formula, symmetry, system, method, remark, result, measured
ordered CdGeAs1.5P0.5, No. 5, -, r2SCAN+rVV10, -, zz component of the Cd electric-field-gradient tensor in its principal axis system 5.13 ×10²¹ V/m²; Cd quadrupolar asymmetry parameter ηQ 0.45; zz component of the Ge electric-field-gradient tensor in its principal axis system 0.52 ×10²¹ V/m²; Ge quadrupolar asymmetry parameter ηQ 0.24; magnitude of CQ(Ge) 2.49 MHz; highest nuclear quadrupole resonance frequency of germanium 0.412 MHz, -
ordered Hf0.5Zr0.5O2, No. 115, at 10 gigapascals, DFT (PBEsol), -, static dielectric constant ε0 32.5, "Hf0.5Zr0.5O2 (orthorhombic Pca2_1 (ferroelectric), Pca21): static permittivity = 32 (film, 10 nm, 300 K, capacitance-electric field measurement)"
Y8PdZn2, No. 12, -, r2SCAN meta-GGA, -, E_coh per atom 3.90 eV atom⁻¹; mass density 5.28 g/cm^3, -
ordered FrNaTe0.75Se0.25, No. 107, +2% [110] uniaxial strain, r2SCAN meta-GGA, -, atomic volume 40.6 Å³ per atom, -
HfTi2Ni4Sb4, No. 121, -, r2SCAN meta-GGA, signs depend on the cell's orientation, lattice-mediated part of the Pockels coefficient r41 -0.43 pm/V; lattice-mediated part of the Pockels coefficient r63 -0.50 pm/V, -
(001) ordered RuTe1.5Se0.5 surface, No. 4, -, r2SCAN meta-GGA, -, E_surf 0.84 J/m2, -
SrZr2O5, No. 65, -, r2SCAN meta-GGA, -, mass density 5.11 g/cm^3; E_coh per atom 7.00 eV atom⁻¹, -
Nb4Mo3Ru, Pmmm, +1% biaxial strain in the (001) plane, r2SCAN meta-GGA, -, calculated Eg 0.00 eV, -
Co7Ni2, P-31m, -, r2SCAN meta-GGA, -, DOS(EF) 0.89 per eV per atom, -
CrPd9Sn2, No. 123, -, r2SCAN meta-GGA, -, magnetization M 0.00 μB per atom, -
SrMg2V2O8, No. 160, -, HSE06+BSE, -, lowest direct exciton binding energy 1.687 eV; EX (lowest bright state) 3.117 eV; 589 nm refractive index with excitonic contributions included 2.079, -
Ta4MoSe10, No. 8, -, HSE06 hybrid DFT, -, size of the largest magnetic moment inside any tantalum atomic sphere 0.46 μB, -
Ba16CeHf7O32, No. 123, -, PBE0, -, magnetization M 0.00 μB per atom, -
KAsP2S6, P21, -, r2SCAN+rVV10, -, average partial charge on potassium by Bader partitioning 0.84 e; average partial charge on arsenic by Bader partitioning 0.94 e; average partial charge on phosphorus by Bader partitioning 1.41 e; average partial charge on sulfur by Bader partitioning -0.76 e, -
Nb17V6Tc8O16, No. 99, -, r2SCAN meta-GGA, -, bulk elastic modulus 258 GPa, -
RbUBr5, No. 15, -, r2SCAN+U, -, magnetization M 0.00 μB per atom, -
Ba2Zn3In4Ge, No. 115, -, r2SCAN meta-GGA, -, orbital-resolved DOS at EF for Ba 5d (eV⁻¹ per Ba atom) 0.40; orbital-resolved DOS at EF for Zn 3d (eV⁻¹ per Zn atom) 0.007; orbital-resolved DOS at EF for In 5s (eV⁻¹ per In atom) 0.044; orbital-resolved DOS at EF for In 5p (eV⁻¹ per In atom) 0.40; orbital-resolved DOS at EF for Ge 4s (eV⁻¹ per Ge atom) 0.064; orbital-resolved DOS at EF for Ge 4p (eV⁻¹ per Ge atom) 0.21, -
L12 TiCo3, -, -, r2SCAN meta-GGA, -, Curie point temperature 892 K; mean-field transition temperature TMF 1030 K; ΘCW 1030 K; bandwidth of the spin-wave dispersion 749 meV, -
C11H12ClNO4, No. 2, -, r2SCAN+rVV10, -, zz component of the N electric-field-gradient tensor in its principal axis system 2.79 ×10²¹ V/m²; N quadrupolar asymmetry parameter ηQ 0.29; magnitude of CQ(N) 1.38 MHz; highest nuclear quadrupole resonance frequency of nitrogen 1.13 MHz; zz component of the Cl electric-field-gradient tensor in its principal axis system 3.72 ×10²¹ V/m²; Cl quadrupolar asymmetry parameter ηQ 0.96, -
Ca3Pd2Au4, No. 12, -, r2SCAN meta-GGA, -, zz component of the Pd electric-field-gradient tensor in its principal axis system 6.38 ×10²¹ V/m²; Pd quadrupolar asymmetry parameter ηQ 0.68; magnitude of CQ(Pd) 102 MHz; highest nuclear quadrupole resonance frequency of palladium 28.4 MHz, -
CeCo2Si2, No. 139, -, r2SCAN meta-GGA, -, zz component of the Co electric-field-gradient tensor in its principal axis system -2.23 ×10²¹ V/m²; Co quadrupolar asymmetry parameter ηQ 0.00; magnitude of CQ(Co) 22.6 MHz; highest nuclear quadrupole resonance frequency of cobalt 4.85 MHz; zz component of the Si electric-field-gradient tensor in its principal axis system 2.92 ×10²¹ V/m²; Si quadrupolar asymmetry parameter ηQ 0.00, -
C6H4CuN6O2, P21/m, -, r2SCAN+rVV10, -, AFM–PM transition temperature TN 5.4 K; mean-field transition temperature TMF 13 K; ΘCW -1.7 K; bandwidth of the spin-wave dispersion 9.6 meV; spin-wave velocity along the fastest direction 3.5 km/s, -
Pt3Pd2, -, "(110) slab, ~8 Å thick ({100} of the parent cubic lattice), outermost Pd replaced by Cu", HISS, -, D(E) averaged from about 0.2 eV below to about 0.2 eV above EF 0.737 states/eV per atom, -
Sr2ZnPbS4, No. 10, -, DFT (PBEsol), -, atomic volume 23.9 Å³ per atom, -
Na3SbO4, No. 13, -, r2SCAN meta-GGA, -, phonon free energy Fph(50 K) 60 meV per atom; phonon free energy Fph(100 K) 59 meV per atom; phonon free energy Fph(200 K) 50 meV per atom; phonon free energy Fph(298 K) 32 meV per atom; phonon free energy Fph(600 K) -57 meV per atom; phonon free energy Fph(1000 K) -233 meV per atom, -
SrAlON, No. 29, -, r2SCAN meta-GGA, signs depend on the cell's orientation, piezoelectric coefficient d15 -5.2 pC/N; piezoelectric coefficient d24 -7.9 pC/N; piezoelectric coefficient d31 -3.5 pC/N; piezoelectric coefficient d32 -3.9 pC/N; piezoelectric coefficient d33 4.9 pC/N, -
C24H22CoN8O4S2, No. 2, -, r2SCAN+rVV10, -, C–S nearest-neighbor distance 1.63 Å; Co–N nearest-neighbor distance 2.06 Å, -
monoclinic fergusonite LuNbO4, -, -, HSE06 hybrid DFT, -, calculated Eg 5.23 eV, -
CdZn3O4, Pmn21, -, r2SCAN meta-GGA, -, static dielectric constant ε0 10.0, -
Ca3LaMg4, No. 123, -, r2SCAN meta-GGA, -, bulk elastic modulus 28 GPa, -
GdTe2, P4/nmm, "(100) surface, ending in GdTe2 over GdTe2", r2SCAN+rVV10, -, E_surf 0.65 J/m2, -
La6SiP2Se3, No. 12, -, r2SCAN+rVV10, -, G 42.1 GPa; E-modulus 106 GPa; Poisson's ratio (μ) 0.26; mass density 5.65 g/cm^3; bulk modulus of elasticity 72.8 GPa; universal anisotropic index 1.2, -